Calculated properties

r2SCAN+U shifted to the HSE06 gap gives LuTiO3 perovskite a calculated excess of the optical onset over the energy gap of 0.21 eV, a direct absorption onset at α = 10 μm⁻¹ of 2.55 eV, a direct contribution to the absorption coefficient at 589 nm of 0.00 per μm and a limiting efficiency of a 0.5-micrometre-thick solar cell based on the direct absorption spectrum of 11.4 %. the study of a defect (r2SCAN+rVV10, along one configuration coordinate) predicts that Li_Be in MgZnBe2Se4 (space group Pc) has an acceptor-related photoluminescence bandwidth (room temperature) of 0.35 eV and a Huang–Rhys parameter S of the defect center of 9.1. r2SCAN gives MnPbAl2 (space group I4/mmm) (remark: without LO-TO splitting) a highest-frequency Γ mode without LO–TO splitting of 233 cm^-1. r2SCAN predicts that Ag3Au8In2 (space group Cmmm) has a closest Au–Au contact distance of 2.75 angstrom, a minimum silver–gold bond distance d_min of 2.83 angstrom and a minimum gold–indium bond distance d_min of 2.83 angstrom. PET-MAD-S 1.6 (machine-learned potential) predicts that γ''-NbNi3 (space group I4/mmm) (-1.5% biaxial strain in the (001) plane) has a V/N of 12 Å3/atom. As measured, unstrained NbNi3 (I4/mmm) has a volume of 12.14 Å³/atom (diffraction). OFR2 predicts that Lu4AsTe3 (space group Cmmm) (on the lattice of Sc4AsTe3) has a calculated band gap E_g of 0.0 eV. r2SCAN+rVV10 gives ZnSnSbP (space group Cc) a D_calc of 5.31 g/cm³, a decomposition energy (negative if stable) of 24 meV per atom and a cohesion energy of 3.02 eV per atom. HSE06+D3 gives orthorhombic perovskite NaOsO3 a C33 of 289 GPa, a C44 of 78.9 GPa and a C66 of 84.9 GPa.